Calculated properties

According to r2SCAN0, rhombohedral cadmium chloride (CdCl2) (space group R-3m) has a calculated bandgap of 6.18 eV. Measurements on it find a band gap of 6.4 eV (single crystal, near-normal-incidence reflectance).

At the r²SCAN level, trigonal V4CN (space group P-3m1) shows a calculated bandgap of 0.00 eV.

At the DD-RSH-CAM level, tetragonal AgZn2AlSe4 (space group I-42m) shows a calculated bandgap of 2.74 eV.

At the r²SCAN level, monoclinic MoNi (space group P21/m) shows a calculated bandgap of 0.00 eV.

According to HSE06, tetragonal Lu2SbO2 (space group I4/mmm) (on the lattice of La2SbO2) has a calculated bandgap of 0.00 eV.

According to HSE06, monoclinic NaHBrCl (space group Cm) has a calculated bandgap of 5.82 eV.

At the HSE06 level, triclinic Li6Cr2O7 (space group P-1) shows a calculated bandgap of 2.68 eV.

According to HSE06, KCd(CO3)2 (space group C2/c) has a calculated bandgap of 0.00 eV.

At the HSE06 level, orthorhombic Ag2PbZrF8 (space group Pmmm) shows a calculated bandgap of 4.86 eV.

At the HSE06 level, trigonal Na2NiTeO6 (space group P-31c) shows a calculated bandgap of 3.27 eV.

At the MS2 level, monoclinic TlHfS2Cl (space group P21/m) (+3% uniaxial strain along [010]) shows a calculated bandgap of 1.61 eV.

At the HSE06 level, tetragonal Ga2AlP2Sb (space group I-4m2) (at 4.5 GPa) shows a calculated bandgap of 1.38 eV.